Simulation summary

We ran r2SCAN on Zn2MnVN4 (I-42m) and found that its volume is 11.4 Å³/atom.
When tetragonal ordered Sr2Sb0.5As0.5 (P4/mmm) is calculated with PET-OMat-S (machine-learned potential), the volume is 37.3 Å³/atom.
We ran r2SCAN on RbGeH3 (P21/m) and found that its volume is 18.9 Å³/atom.
We ran BEEF-vdW on Hf4N2AsTe (P-6m2) and found that its volume is 16.3 Å³/atom.
We ran r2SCAN on LaPd3Ge (Cmcm) and found that its volume is 19.3 Å³/atom.
When rhombohedral ordered In0.2Ga0.8P0.2As0.8 (R3m) (at a pressure of 2 GPa) is calculated with PET-OMAD-S (machine-learned potential), the volume is 22.6 Å³/atom.
We ran PET-OMat-S (machine-learned potential) on orthorhombic Hf3B4 (Immm) and found that its volume is 11.6 Å³/atom.
We ran r2SCAN+rVV10 on triclinic C18H18N4O8S2Zn (P-1) and found that its volume is 9.4 Å³/atom.
Experiment gives C5H4CdN10 (P-1) a volume of 11.78 Å³/atom (298 K, diffraction). We ran r2SCAN+rVV10 on C5H4CdN10 (P-1) and found that its volume is 11.1 Å³/atom.
When tetragonal Ca3ScIn12 (P4/mmm) is calculated with r2SCAN, the volume is 24.8 Å³/atom.
We ran r2SCAN on Pr2GaAl2Ge (Pmm2) and found that its volume is 23.3 Å³/atom.
When Ca2RhGa6 (C2/m) is calculated with r2SCAN, the volume is 18.7 Å³/atom.
When hexagonal TiTaFe6 (P-6m2) is calculated with r2SCAN, the volume is 12.9 Å³/atom.
When B8 BeSe is calculated with HSE06, the volume is 14.6 Å³/atom.
When trigonal Cs3SrNp2O9 (P-3m1) is calculated with r2SCAN, the volume is 17.7 Å³/atom.
When monoclinic Y3UZr2N6 (C2/m) is calculated with r2SCAN, the volume is 13.6 Å³/atom.
When orthorhombic ordered In0.8Ga0.2N (Immm) is calculated with AM05, the volume is 11.9 Å³/atom.
We ran PBEsol on hexagonal BaCuSb (P63/mmc) ((10-10) biaxial strain, ε = +0.5%) and found that its volume is 28.2 Å³/atom.
We ran SCAN+rVV10 on cubic Sc3WO (Pm-3m) and found that its volume is 16.3 Å³/atom.
When Y(SeH)Se (Pmn21) is calculated with r2SCAN+rVV10, the volume is 24.1 Å³/atom.
We ran r2SCAN on orthorhombic Ba2AuGa3 (Fmmm) and found that its volume is 28.7 Å³/atom.
We ran r2SCAN+rVV10 on monoclinic CsCuMnSe3 (P21/m) and found that its volume is 25.2 Å³/atom.
In the lab, Mo2N (I41/amd) shows a volume of 11.76 Å³/atom (diffraction). We ran r2SCAN on rhombohedral Mo2N (R-3m) and found that its volume is 11.9 Å³/atom.
We ran r2SCAN+rVV10 on monoclinic AuAlSe2 (C2) and found that its volume is 24.2 Å³/atom.
In experiments on MoAl5 (P6322), the volume is 15.43 Å³/atom (diffraction). When hexagonal MoAl5 (P6322) is calculated with SCAN+rVV10, the volume is 15.1 Å³/atom.
When tetragonal ordered TiFeIrAl0.5Ga0.5 (P-4m2) is calculated with WC, the volume is 13.1 Å³/atom.
We ran WC on tetragonal ordered NaIn0.5Al0.5Se2 (I-4) (remark: doubtful: it relaxed to a cell whose proportions differ from the given one's by over 8%) and found that its volume is 28.0 Å³/atom.
We ran r2SCAN on Ga3AlAs2Bi2 (Cmm2) and found that its volume is 27.2 Å³/atom.
When tetragonal Ba4ZnGa (P4/mmm) is calculated with r2SCAN+rVV10, the volume is 42.7 Å³/atom.
When trigonal K3Li2CuF8 (P-3m1) is calculated with r2SCAN, the volume is 14.0 Å³/atom.
We ran HISS on rhombohedral Sn3Si4C3 (R3m) ((0001) biaxial strain, ε = +1%) and found that its volume is 17.7 Å³/atom.
In the lab, GaAs (F-43m) shows a volume of 22.59 Å³/atom (diffraction). When tetragonal GaAs (P42/mnm) is calculated with PBEsol, the volume is 23.9 Å³/atom.